r2SCAN meta-GGA run on PtPdMg4 (space group C2/m) finished: interband imaginary permittivity ε″ at 0.5 eV = 35, interband imaginary permittivity ε″ at 0.75 eV = 35, interband imaginary permittivity ε″ at 1 eV = 27, interband imaginary permittivity ε″ at 1.25 eV = 17, interband imaginary permittivity ε″ at 1.5 eV = 12, interband imaginary permittivity ε″ at 2 eV = 9.9
r2SCAN+rVV10 run on KSnVSe4 (space group Pm) finished: computed direct band gap = 0.48 eV, computed band gap including spin-orbit coupling = 0.46 eV
r2SCAN meta-GGA run on Cu2Ag2AsO6 (space group C2/m) finished: modulus of elasticity in shear = 31.0 GPa, tensile modulus = 83.0 GPa, Poisson ratio (ν) = 0.34, density = 6.26 g/cm3, bulk modulus (K) = 62.6 GPa, universal anisotropy factor AU = 16
DFT (PBEsol) run on Mg2CaSe3 (space group P-3m1) finished: computed Eg^dir = 2.483 eV
HSE06+D3 run on selenium(IV) oxide (space group Pmc21), under biaxial strain of +2% in the (010) plane, other dimensions fixed finished: computed electronic band gap = 4.99 eV
r2SCAN meta-GGA run on InMg2La3 (space group Cmmm) finished: stiffness matrix element C44 = 35.7 GPa, stiffness matrix element C55 = 38.7 GPa, stiffness matrix element C66 = 8.3 GPa
r2SCAN+rVV10 run on YBaBr4 (space group C2/c) finished: Ba-5d N(EF) per eV per Ba atom = 0.11, Y-4d N(EF) per eV per Y atom = 0.23, Br-4p N(EF) per eV per Br atom = 0.005
r2SCAN meta-GGA run on Tb2SiO4Se (space group Pbcm), temperature: 600 K finished: cubic anharmonic force as a percentage of the harmonic force at classical thermal displacements = 20, percentage contribution of four-phonon processes to the scattering of heat-carrying phonons = 9, coherence contribution to lattice thermal conductivity in percent = 23
r2SCAN+rVV10 run on Sm3TiSb5 (space group P63/mcm) finished: cell volume per atom = 25.8 Å³ per atom [lab value: volume 25.49 Å³/atom (295 K, diffraction)]
r2SCAN, against HSE06's band edges run on Rh2O3(II)-type aluminum oxide, substitutional Mn on the Al site finished: donor level below the CBM = 4.50 eV, defect acceptor level above the valence band edge = 4.10 eV, min(ET − EV, EC − ET) for the deepest defect level = 3.39 eV
r2SCAN meta-GGA run on LaBa3 (space group P-6m2) finished: density of states at the Fermi level = 1.13 per eV per atom
r2SCAN+U run on double perovskite ReMnBa2O6 finished: principal EFG component Vzz at the Ba site = 0.00 ×10²¹ V/m², principal EFG component Vzz at the Mn site = 0.00 ×10²¹ V/m², principal EFG component Vzz at the Re site = 0.00 ×10²¹ V/m², principal EFG component Vzz at the O site = 3.34 ×10²¹ V/m², O-site field-gradient asymmetry parameter = 0.00, absolute value of eQV_zz/h at the oxygen nucleus = 2.07 MHz
r2SCAN meta-GGA run on Tl4Y5Li4 (space group I4/m) finished: Y 4d orbital occupancy per atom = 1.9, barycentre of the filled part of the Y 4d band referenced to the Fermi energy = -1.43 eV, Tl 6s orbital occupancy per atom = 1.4, barycentre of the filled part of the Tl 6s band referenced to the Fermi energy = -6.85 eV, Tl 6p orbital occupancy per atom = 2.8, barycentre of the filled part of the Tl 6p band referenced to the Fermi energy = -1.42 eV
r2SCAN+rVV10 run on K2Cu2AuI6 (space group C2/m) finished: electronic density of states N(EF) with SO coupling = 0.22 per eV per atom
r2SCAN+U+rVV10 run on K2VO9Se2 (space group Cc) (remark: the magnetic order is undecided) finished: maximum atomic magnetic moment μ_max = 0.69 μ_B, μ_0M_s = 0.00 T, ferromagnetic stabilization energy relative to the lowest competing magnetic order = 0.0 meV per magnetic atom
HSEsol run on PdTi6Se2 (space group P-62m) finished: computed electronic band gap = 0.00 eV
r2SCAN meta-GGA run on AgCuY4 (space group P4/mmm) finished: interband imaginary permittivity ε″ at 3 eV = 8.2, interband imaginary permittivity ε″ at 5 eV = 5.5
r2SCAN+rVV10 run on C12H12ClN3O5 (space group P-1) finished: E_hull = 390 meV/atom, cohesive energy of the solid = 4.78 eV per atom, density = 1.62 g/cm3
G0W0+BSE run on GaAl4N5 (space group I4/m), +1% uniaxial strain along [001] finished: refractive index n at 589 nm with electron-hole interaction = 2.335
PET-MAD-S 1.6 (machine-learned potential) run on Be2ZnCd2SSe4 (space group Cc), P1 order with 58% unlike pairs finished: cell volume per atom = 21.8 Å³ per atom
r2SCAN meta-GGA run on Y4B3C4 (space group P-1) finished: interband imaginary permittivity ε″ at 0.5 eV = 10, interband imaginary permittivity ε″ at 0.75 eV = 7.2, interband imaginary permittivity ε″ at 1 eV = 7.2, interband imaginary permittivity ε″ at 1.25 eV = 7.7, interband imaginary permittivity ε″ at 1.5 eV = 8.0, interband imaginary permittivity ε″ at 2 eV = 9.0
r2SCAN+SOC run on Sr2CaPd4Sb3 (space group P-4m2), neutral Pd vacancy (site 3 of 3), 30-atom cell finished: near-Fermi-level density of states (DOS, window half-width ≈ 0.4 eV) = 0.442 states/eV per atom
r2SCAN+rVV10 run on SrIn2PaI8 (space group P2/m) finished: computed direct band gap = 1.10 eV, computed band gap including spin-orbit coupling = 0.86 eV
r2SCAN meta-GGA run on VNbS2 (space group Pnma) finished: mean Bader basin volume V_Bader of Nb = 14.1 Å^3, mean Bader basin volume V_Bader of V = 10.5 Å^3, mean Bader basin volume V_Bader of S = 19.4 Å^3
r2SCAN with spin–orbit coupling run on RhLi4H5 (space group I4/mmm), conduction-band electrons (remark: The undoped crystal's own electrons and holes change the coefficient by 10 μV/K or more up to 10²¹ per cm³ at 300 K, up to 10²¹ at 600 K and up to 10²¹ at 900 K, and the second set's often at heavier doping and lower temperature too. Those values hang on the overlap, and on giving electrons and holes the same relaxation time. r2SCAN can close a real gap) finished: Seebeck coefficient (1e+18 cm⁻³ doping, 600 K) = -1 μV K⁻¹, Seebeck coefficient (1e+19 cm⁻³ doping, 600 K) = -1 μV K⁻¹, Seebeck coefficient (1e+20 cm⁻³ doping, 600 K) = -1 μV K⁻¹, Seebeck coefficient (1e+21 cm⁻³ doping, 600 K) = -1 μV K⁻¹
r2SCAN+rVV10 run on C17H15ClCuN2O2 (space group P-1) finished: absolute value of eQV_zz/h at the chlorine nucleus = 9.88 MHz, frequency of the uppermost Cl NQR line = 4.96 MHz
r2SCAN with spin–orbit coupling run on RhMnCrSi (space group F-43m) finished: μ_orb of Cr (spins ∥ a) = 0.008 μ_B, μ_orb of Mn (spins ∥ a) = 0.012 μ_B, μ_orb of Rh (spins ∥ a) = 0.011 μ_B
r2SCAN+rVV10 run on C6H7Cl2N (space group P-1) finished: stiffness matrix element C45 = 0.1 GPa, stiffness matrix element C46 = -0.9 GPa, stiffness matrix element C56 = -2.1 GPa
r2SCAN+rVV10 with HSE06 band edges run on 2H-MoSe2 (space group P63/mmc), Se on Mo's site, in the growth that favours it most (remark: further charges may be stable) finished: formation energy with the Fermi level at midgap = 2.98 eV
BEEF-vdW run on Hf4C2AsTe (space group P-6m2) finished: near-Fermi-level density of states (DOS, window half-width ≈ 0.2 eV) = 0.307 states/eV per atom
PET-OMAD-S (machine-learned potential) run on PbRhNb (space group F-43m) finished: lowest optical phonon frequency at Γ (imaginary shown as negative) = 162.0 cm-1, direction-averaged lattice contribution to the thermal conductivity at 300 K = 10.08 W/m·K, mean phonon thermal conductivity κph at 300 K, excluding phonon-isotope scattering = 10.10 W/m·K
r2SCAN+rVV10 with HSE06 band edges run on molybdenum disulphide (space group P63/mmc), substitutional Cl on the S site, growth conditions most conducive to defect formation (remark: further charges may be stable; The perfect crystal gains by a distortion that a defect or a carrier set off in another calculation, so it is probably unstable at 0 K, and these numbers are for the undistorted form) finished: formation energy with the Fermi level at midgap = 1.35 eV